First-principles data

Formula; Symmetry; Case; Method; Remark; Result; measured
anti-ReO3 Cu₃N; -; -1.5% uniaxial strain along [111]; MACE-MPA-0 (machine-learned potential); without LO-TO splitting; ω_max(Γ) 596 cm-1; Cu3N (cubic anti-ReO3, Pm-3m): highest zone-centre phonon = 629.1 cm⁻¹ (film, FTIR reflectivity and transmissivity)
NaCrP2S6; P21/c; -; r2SCAN; -; formation enthalpy -0.7 eV per atom; -
Li₂HgSiSe₄; Aem2; -; PET-OMAD-S (machine-learned potential); -; formation enthalpy -0.7 eV per atom; -
CrBe12; I4/mmm; -; r2SCAN; -; "single-crystal elastic constant C11 350 GPa; single-crystal elastic constant C12 -13.8 GPa; single-crystal elastic constant C13 20.1 GPa; single-crystal elastic constant C33 326 GPa; single-crystal elastic constant C44 144 GPa; single-crystal elastic constant C66 128 GPa"; -
Ba₄Zn₃Ge₅; P-6m2; -; r2SCAN; -; "unscreened free-electron (Drude) plasma energy 2.98 eV; minimum unscreened plasma energy over polarizations 0.28 eV; lowest volume plasmon energy Ep 10.86 eV; solar absorptance of an opaque sample 56 %; visible light transmission (VLT) through a 10 nm film 36 %; width of the photon-energy range with hyperbolic dispersion 0.26 eV"; -
ordered Sn₀.₅Ge₀.₅Se; Pmn2₁; at 300 K; r2SCAN+rVV10; -; "lattice thermal conductivity along the a axis within a single 100 nm grain 3.5 W/(m·K); lattice thermal conductivity along the b axis within a single 100 nm grain 0.52 W/(m·K); intragrain lattice thermal conductivity along c for a grain size of 100 nm 1.5 W/(m·K)"; -
Ca4GeP; P4/mmm; -; r2SCAN; -; calculated E_gap 0.0 eV; -
Tl₂CeInCl₆; P2₁/c; -; r2SCAN+U; -; "calculated Eg^dir 2.14 eV; calculated E_gap with SO coupling 2.06 eV"; -
Au2BiSb2; R-3m; -; r2SCAN+rVV10; -; "imaginary dielectric function ε2 (interband only) at 3 eV 13; imaginary dielectric function ε2 (interband only) at 5 eV 5.5"; -
CuGaCOCl4; P-1; -; r2SCAN+rVV10; -; effective mass of electrons 1.90 m₀; -
RbZn(HSeO₃)₂Cl; P2/c; electron transport; HSE06 + SOC; -; "Seebeck coefficient α for a doping density of 1e+18/cm³ at 600 K -607 μV/K; Seebeck coefficient α for a doping density of 1e+19/cm³ at 600 K -409 μV/K; Seebeck coefficient α for a doping density of 1e+20/cm³ at 600 K -218 μV/K; Seebeck coefficient α for a doping density of 1e+21/cm³ at 600 K -84 μV/K"; -
Sc₃Au₄Sn₄; Immm; -; r2SCAN; -; "optical dielectric constant (real part, 633 nm) 4.2; absorptive part ε2 of the complex permittivity for 633 nm light 26"; -
CrTeS; P3m1; -; r2SCAN + SOC; -; "dimensionless magnetic hardness (κ) 2.43; theoretical maximum energy product 40 kJ/m³; μ₀M_spin 0.45 T"; -
AcB₆; Pm-3m; -; r2SCAN; -; "crystal density 6.53 g cm⁻³; E_compound − E_competing phases -264 meV/atom; cohesive energy 6.42 eV per atom; DOS at the Fermi level 0.10 per eV per atom"; -
Sm₂CoPdO₆; P2₁/c; -; r2SCAN+U; -; cell volume per atom 12 Å³ per atom; -
ZnAl4Sb4S; R3m; +2.25% shear strain between [0001] and [1-100]; PET-OMat-S (machine-learned potential); without LO-TO splitting; ω_max(Γ) 421 cm-1; -